Q: What does LDA give for Ga3Al3PAs5 in Pmm2?
A: The calculated maximum gap around the Fermi energy is 1.270 eV and the calculated HOMO-LUMO gap is 1.270 eV.

Task: estimate the B3LYP result for S_O in AcOH in #216 (1 out of 8).
Answer: calculated maximum gap around the Fermi energy 4.895 eV and calculated HOMO-LUMO gap 4.895 eV

Task: estimate the HSE06 result for I_Se (next to 3 Cd and 1 Zn) in Zn5Cd3S5Se3 in #6 (1 out of 6).
Answer: calculated maximum gap around the Fermi energy 2.084 eV and calculated HOMO-LUMO gap 0.000 eV

Task: estimate the r²SCAN result for Nb_Mo in MoCs3O3F3 in #146 (1 out of 4).
Answer: calculated maximum gap around the Fermi energy 3.502 eV and calculated HOMO-LUMO gap 0.612 eV

Q: What does HSE06 give for a neutral H interstitial in Ca4BiTe2I in I4/mmm (32-atom cell) (remark: doubtful)?
A: The calculated maximum gap around the Fermi energy is 1.150 eV.

Task: estimate the HSE06 result for neutral V_O (next to 3 Ga and 1 Zn) in magnesium zinc gallium oxide MgZnGa4O8 in #12 (supercell of 28 atoms).
Answer: calculated maximum gap around the Fermi energy 2.144 eV and calculated HOMO-LUMO gap 2.144 eV
In experiments on undoped MgZnGa4O8 (alloy, Fd-3m), the band gap is 4.75 eV (optical absorption).

Q: What does HSEsol give for the calcium scandium osmium oxide Ca2ScOsO6 in #14 (remark: not the ground state)?
A: The calculated maximum gap around the Fermi energy is 1.645 eV, the calculated HOMO-LUMO gap is 1.645 eV and the max. atomic spin moment m_s is 1.643 Bohr magnetons.

Task: estimate the HSE06 result for FeSi-type RuSi in #198.
Answer: calculated maximum gap around the Fermi energy 0.783 eV and calculated HOMO-LUMO gap 0.783 eV
When RuSi (P213) is measured, the band gap is 0.31 eV (activated resistivity).